Simulation summary

Crystal, Space group, System, Theory, Remark, Theoretical band gap [eV], lab value
CH6F6N3P, R-3m, -, HISS, -, 8.12, -
Cs2PtF6, P-3m1, -, r2SCAN, -, 3.27, -
GaMoNbSc, P4mm, (110) plane strained biaxially by +0.5%, HSE06, -, 0.00, -
Al6Co5, Immm, uniaxial [100] strain of +0.8%, HSE06, -, 0.00, -
Na2TlCl5, I4mm, -, B3PW91, -, 3.98, -
Ru2CuO6, P321, -, HSE06, -, 0.00, -
Hg3TeSe2, Cc, -, r2SCAN+rVV10, -, 0.00, -
AlGa4N2P3, R3m, -, r2SCAN+SOC, -, 0.00, -
ordered Cd0.5Hg0.5S, I-42d, (100) plane strained biaxially by +0.5%, RS-DDH, -, 1.12, -
CuSi2BAs4, I-4, -, DD-r2SCANH with spin-orbit coupling, -, 0.67, -
ordered Mg0.5Hg0.5SiP2, I-4, -, r2SCANh, -, 2.27, -
Fr4K2ICl5, P-3m1, at 2 GPa, PBEsol, -, 3.39, -
GaCd2AgO4, I-42m, -, HSE06, doubtful, 1.12, -
ordered Ga0.75Al0.25As0.25P0.75, Pmm2, -, rSCAN, -, 1.73, -
Pb2SiO4, P-1, -, HSE06, -, 3.63, -
WMg2CuO6, P1, -, HSE06, -, 3.09, -
rock-salt HgSe, Fm-3m, -, HSE12s, -, 0.00, HgSe (F-43m): band gap 0.0 eV (zero-gap material)
Pt2CoCr, P4/mmm, (001) plane strained biaxially by +1.5%, HSE12s, doubtful: it relaxed to a cell whose proportions differ from the given one's by over 8%, 0.00, -
Al3Co2Ti, P4/mmm, -, PBEsol, -, 0.00, -
CuNa2KF8, P-1, -, HSE06, -, 1.98, -
GaRh6V, P4/mmm, -, r2SCAN, -, 0.00, -
InPd4Gd, F-43m, -, PBEsol, -, 0.00, -
AlPdCsF6, Pnma, -, HSE06, -, 3.82, -
ThPb2O4, I4/mmm, -, vdW-DF-cx, -, 1.90, -
PdCa2H4, I4/mmm, -, SCAN, -, 0.44, -
Li2RbI2Br, Imm2, -, HSE06, -, 5.19, -
Sn2PbCaO6, Pmm2, at 3 gigapascals, HSE06@PBE, -, 3.37, -
scheelite-type CaMoO4, I41/a, +2% biaxial strain in the (110) plane, LDA, -, 3.17, "unstrained CaMoO4 (I41/a): band gap 4.76 eV (single crystal, optical absorption edge)"
SrZn(SeO3)2, P21/c, -, r2SCAN, -, 4.88, -
CaLiSb, F-43m, -, HSE06, -, 1.25, -
Sc4PtNi2Au, R-3m, -, HSE03, -, 0.00, -
InGa2AlN2As2, Pm, at 2 GPa, HSE06, -, 0.00, -